First-principles data

| crystal | symmetry | case | functional | remark | result | measured |
|---|---|---|---|---|---|---|
| lithium silver neptunium chloride (LiAgNpCl6) | P-31c, trigonal | - | r2SCAN+rVV10 | - | magnetic moment 0.0 μB per atom | - |
| intermetallic La8Ir4In | C2/m, monoclinic | - | DFT (r2SCAN) | - | states at Fermi level with spin-orbit coupling 0.82 per eV per atom | - |
| manganese chromium fluoride (MnCrF5) | C2/c, monoclinic | - | r2SCAN+U and HSE06 | - | static dielectric constant 7 | - |
| ferroelectric LiNbO3 | R3c | - | HSE06+D3 | - | static dielectric constant 34 | static permittivity 28 (single crystal, 298 K, component along modulating field) |
| silver palladium telluride (AgPdTe2) | Pmma, orthorhombic | - | DFT (r2SCAN) | - | electrons per atom (filled shells, Ag 4d) 9.8; band centre from the Fermi level (filled shells, Ag 4d) -4.68 eV; electrons per atom (filled shells, Pd 4d) 9.2; band centre from the Fermi level (filled shells, Pd 4d) -3.36 eV; electrons per atom (filled shells, Te 5s) 1.9; band centre from the Fermi level (filled shells, Te 5s) -11.73 eV | - |
| titanium molybdenum nitride (Ti3MoN4) | R-3m, rhombohedral | +3% biaxial strain in the (0001) plane | DFT (r2SCAN) | - | lattice constant a 3.085 Å; lattice constant c 29.08 Å; density 6.145 g/cm³; mean distance to the nearest neighbour 2.141 Å; shortest distance from Ti to its first shell of neighbours 2.124 Å; longest distance from Ti to its first shell of neighbours 2.155 Å | - |
| cubic BaF2(110) deposited on proustite Ag3AsS3(11-20) | - | - | r2SCAN+rVV10 | - | work of separation 0.39 J/m²; shortest distance across 2.33 Å; interface dipole -1.36 eV | - |
| scandium manganese silicide (ScMnSi) | - | slab cut parallel to the (100) plane, about 8 Å thick (on the ordered crystal's own axes), with Fe for the outermost Mn | PBEsol+DMFT | - | largest lasting moment of a d shell in the paramagnet 1.477 μB; largest instantaneous moment of a d shell 2.385 μB; mass enhancement of the quasiparticles 2.821 | - |
| intermetallic MnCo2Sn | Fm-3m, cubic | -1.5% uniaxial strain along [110] | PBEsol+DMFT | - | largest lasting moment of a d shell in the paramagnet 3.540 μB; largest instantaneous moment of a d shell 3.693 μB | - |
| copper nickel tin oxide (Cu2NiSnO4) | P2/m, monoclinic | at 300 K | r2SCAN+U | - | lattice thermal conductivity within one 100 nm grain (a) 7.2 W/(m K); lattice thermal conductivity within one 100 nm grain (b) 8.2 W/(m K); lattice thermal conductivity within one 100 nm grain (c) 14 W/(m K) | - |
| intermetallic SrZn4Ga3 | P4/mmm, tetragonal | - | DFT (r2SCAN) | - | quadrupole coupling size (Zn) 4.77 MHz; highest NQR line (Zn) 1.38 MHz | - |
| SrSeO3 | P21/m, monoclinic | Ba incorporated on the Sr sublattice (BaSr), in the growth that favours it most | r2SCAN with HSE06 band edges | further charges may be stable | formation energy with Fermi level at valence band top (charge 0) 0.29 eV | - |
| Sc4GeAsTe2 | P2/m, monoclinic | - | DFT (PBEsol) | without LO-TO splitting | highest zone-center phonon 253 cm⁻¹ | - |
| La2InSbO7 | Imma, orthorhombic | - | DFT (r2SCAN) | without LO-TO splitting | highest zone-center phonon 722 cm⁻¹ | - |
| Sc8MoB12O3 | P-3m1, trigonal | - | DFT (r2SCAN) | - | shear modulus 178 GPa; Young's modulus 414 GPa | - |
| GeB3 | Imma, orthorhombic | - | DFT (r2SCAN) | - | highest polar longitudinal frequency 1050 cm-1 | - |
| Cs3LaDy2Se6 | C2/m | - | r2SCAN+rVV10 | - | electron effective mass 0.51 electron masses | - |
| CuMnO2 | C2/c | - | r2SCAN+U | - | volume 11 Å³ per atom | CuMnO2 (C2/m): volume 11.38 Å³/atom (diffraction) |
| Y3CuAu2Cd2In | Amm2, orthorhombic | - | DFT (r2SCAN) | - | field gradient Vzz (In) -5.78 ×10²¹ V/m²; field gradient's asymmetry (In) 0.06; quadrupole coupling size (In) 108 MHz; highest NQR line (In) 18.0 MHz | - |
| AgC4PN4F2 | Pbcm, orthorhombic | - | r2SCAN+SOC | - | valence spin splitting 0.00 meV; valence spin splitting coefficient α 0.00 eV Å; conduction spin splitting 0.00 meV; conduction spin splitting coefficient α 0.00 eV Å | - |
| intermetallic Ca2CoIr3Ga4 | P-4m2, tetragonal | - | DFT (r2SCAN) | - | elastic constant (C11) 146 GPa; elastic constant (C12) 77.3 GPa; elastic constant (C13) 115 GPa; elastic constant (C33) 156 GPa; elastic constant (C44) 31.8 GPa; elastic constant (C66) 29.3 GPa | - |
| magnesium tin vanadium oxide (Mg2SnVO6) | P1, triclinic | at 300 K | r2SCAN+U | - | frequency below which heat is carried in 100 nm grains (50%) 102 cm-1; frequency below which heat is carried in 100 nm grains (90%) 302 cm-1 | - |
| rubidium magnesium cadmium chloride (Rb3MgCd2Cl9) | P-3m1, trigonal | - | r2SCAN+rVV10 | - | energy above hull 18 meV/atom; cohesive energy 3.22 eV/atom; density 3.43 g/cm³ | - |
| BaCa2P2 | P-3m1 | - | derived from diffusion Monte Carlo on cohesion (with LDA's fixed nodes) and from the RPA on formation and cohesion (on r2SCAN's orbitals) | - | shortfall of the RPA's cohesive energy 0.19 eV per atom | - |